{"compound": "Sr2MnMoO6", "space_group": "I4/m", "method": "hybrid DFT (HSE06)", "max abs(m) in Mn atomic spheres [μB]": 3.34, "max abs(m) in Mo atomic spheres [μB]": 0.48, "observed": "Sr2MnMoO6 (P21/c): ordered moment = 4.17 μB (for Mn, 1.8 K, neutron powder diffraction)"}
{"compound": "SnGa8In3", "space_group": "R3m", "method": "DFT (r2SCAN)", "mean atoms-in-molecules (AIM) basin volume for In [Å³]": 24.2, "mean atoms-in-molecules (AIM) basin volume for Ga [Å³]": 19.5, "mean atoms-in-molecules (AIM) basin volume for Sn [Å³]": 26.4}